crystal; symmetry; system; lab value; functional; result
K2Cu(CO3)2; C2/m; -; -; r2SCAN meta-GGA; ΔHf -1.60 eV atom⁻¹
cubic mercuric fluoride; -; -; bulk modulus = 94.4 GPa (powder, high-pressure X-ray diffraction); GGA-PBEsol; bulk modulus K 102 GPa
ThCr2Si2-type YIr2Si2; -; -; -; GGA-PBEsol; "smallest principal value of the phonon-limited resistivity tensor at 300 K 11.01 uOhm cm; electrical resistivity anisotropy ratio (max/min) 2.24; line resistivity at 8 nm linewidth and 300 K (square cross-section) 20.9 uOhm cm"
rubidium ozonide (RbO3); I4/mcm; -; -; GGA-PBE; "calculated density 2.772 g/cm^3; mean nearest-neighbour distance 1.792 Å; cell length a 9.145 Å; cell length c 7.649 Å; mean separation ⟨d⟩ between rubidium and its 8 closest neighbors 3.052 Å"
MgMnHg2; Fm-3m; transition: Curie; -; PBE linear response; "θCW (linear response) 445 K; magnon band width W_mag (linear-response method) 92 meV"
KLiPt3; P-6m2; -; -; GGA-PBE; ΔHf -0.12 eV atom⁻¹
SnS, doped with 10^17 cm⁻³ Ag, grown at 300 °C with anion share 1; -; -; -; VASP (PBEsol with hybrid band edges); "base-10 logarithm of the hole concentration per cm³ 18.30; acceptor ionisation energy 0.00140 eV; solute supersaturation Δμ -0.167 eV"
zinc blende gallium phosphide; F-43m; under 1.5 GPa; GaP (F-43m) at ambient pressure: electron mobility = 190 cm²/(V s) (300 K, Hall mobility, highest experimental value), hole mobility = 150 cm²/(V s) (300 K, handbook's upper value for pure samples); PBEsol on HSE06 bands+SOC; "isotropically averaged electron mobility μe at 300 K 287.7 cm²/(V s); μh (300 K, directional average) 256.3 cm²/(V s)"
Rb2CuVS4; Fddd; -; -; GGA-PBE; ΔHf -1.05 eV atom⁻¹
Nb3CN2; I4/mmm; -; -; PET-OMat-S (machine-learned potential); bulk modulus K 274 GPa
CoAsS; P213; -; CoAsS (Pca21): volume = 14.51 Å³/atom (diffraction); GGA-PBEsol; mean atomic volume 13.9 Å³/atom
Rb2CaMg(BO3)2; P-3m1; -; -; HSE06, of the electrons alone, at long wavelengths; "double refraction 0.058; refraction index 1.675"
Pd4SiP; P4/mmm; wavelength: 532, thickness: 10; -; PBEsol, for the best-conducting or the mean polarisation; energy of the first plasmon for the polarisation of highest conductivity or averaged over polarisations 19.94 eV
D022 vanadium trialuminide; I4/mmm; -; -; GGA-PBE; mean magnitude of the group velocity on the Fermi surface 2.107 10⁵ m/s
ZB indium phosphide; -; -; shear modulus = 34.3 GPa (isotropic average of measured elastic constants), Young's modulus = 89 GPa, C11 = 102.2 GPa (zinc-blende, single crystal, 298 K, average of three measurements, ultrasound velocity), C12 = 57.6 GPa (single crystal, 298 K), C44 = 46 GPa (single crystal, 298 K), Poisson's ratio = 0.36; PET-OMAD-S (machine-learned potential); "G_Hill 31.61 GPa; Young's modulus E in the Hill approximation 81.32 GPa; elastic stiffness constant C11 90.39 GPa; elastic stiffness constant C12 49.95 GPa; elastic stiffness constant C44 42.64 GPa; polycrystalline Poisson's ratio ν (Hill average) 0.286"
AgIn2; P6/mmm; -; -; GGA-PBE; ΔHf 0.13 eV atom⁻¹
vanadium diselenide (VSe2); -; ultrathin sheet; -; GGA-PBEsol; EA 5.48 eV
CuPt-ordered Ga2AsP; R3m; -; GaP0.5As0.5 (alloy, F-43m): smallest direct gap = 2.04 eV (polycrystal, 1e+17 carriers per cm³, 300 K, electroreflectance); HSE06 hybrid DFT; theoretical minimum direct band gap 1.86 eV
BaPO3; P321; -; -; HSE06 hybrid DFT; theoretical band-gap energy 6.47 eV
CsFe(CO3)2; R-3; -; -; r2SCANh; "largest atom-resolved magnetic moment 4.06 μB; magnetisation μ0M 0.00 T; E(lowest non-FM order) − E(FM) -20 meV per magnetic atom"
LaTaO4; Cmc21; (010) surface, 14.7 Å film; -; CHGNet 0.3.0 (machine-learned potential); γ_surf 0.61 J m-2
nickeline (nickel arsenide); P63/mmc; +0.75% axial strain in the [0001] direction; -; CHGNet 0.3.0 (machine-learned potential); lowest ω_opt(Γ) (< 0 if imaginary) 51.42 cm⁻¹
Hf2TaC3; P-3m1; -; -; r2SCAN meta-GGA; "electronic DOS in a window of about ±0.2 eV centered on the Fermi energy 0.213 states/eV per atom; G_Hill 216.1 GPa; Young's modulus E in the Hill approximation 514.4 GPa; elastic stiffness constant C11 559.2 GPa; elastic stiffness constant C12 131.4 GPa; elastic stiffness constant C13 139.9 GPa"
CaRhGe; Pnma; -; -; r2SCAN meta-GGA; "calculated density 6.32 g/cm^3; energy above the lowest-energy combination of other phases 27 meV/atom; cohesive energy Ec 4.60 eV atom⁻¹; density of states at the Fermi energy 0.46 per eV per atom"
ScInN2; R3m; +1.5% axial strain in the [11-20] direction; -; PET-OMat-S (machine-learned potential); "energy relative to the unstrained structure 1.532 meV/atom; axial stress under uniaxial loading (tensile positive) 2.097 GPa"
ScAl2GaN4; R-3m; -; -; PET-OMat-S (machine-learned potential); mean atomic volume 9.5 Å³/atom
SrMgGe2O6; R3; -; -; a calculation of effective masses (r2SCAN on HSE06's structure, without spin-orbit coupling); "avg. mh* 4.12 m_0; electron density-of-states effective mass 0.36 m_0; electron effective mass in the lightest direction 0.33 m_0; effective electron mass mn* in the direction of largest mass 0.45 m_0; interband spacing to the next-higher band at the electron band edge 3.12 eV; m*_DOS,h 14.22 m_0"
silver niobate (AgNbO3); C2/m; -; AgNbO3 (phase not stated): band gap = 2.9 eV; HSE06 hybrid DFT; theoretical band-gap energy 3.15 eV
LaMnGe3; P63/mmc; double counting: fixed, kelvin: 600; -; PBEsol+DMFT at 600 K with a fixed double counting, paramagnetic; "PM-state E_gap (DMFT) 0.0 eV; long-time μ_loc (DMFT) 2.7 μB; instantaneous local moment (DFT+DMFT) 3.08 μB"
NaTlO; R-3m; -; -; HSE06 hybrid DFT; theoretical band-gap energy 2.07 eV
Al2TeSe4; I4/m; -; -; r2SCAN+rVV10; ΔHf -0.72 eV atom⁻¹
WMo; P21/m; with the lattice vectors of TiMo; -; RPBE; "electronic DOS in a window of about ±0.2 eV centered on the Fermi energy 0.531 states/eV per atom; mean magnitude of the group velocity on the Fermi surface 7.208 10⁵ m/s"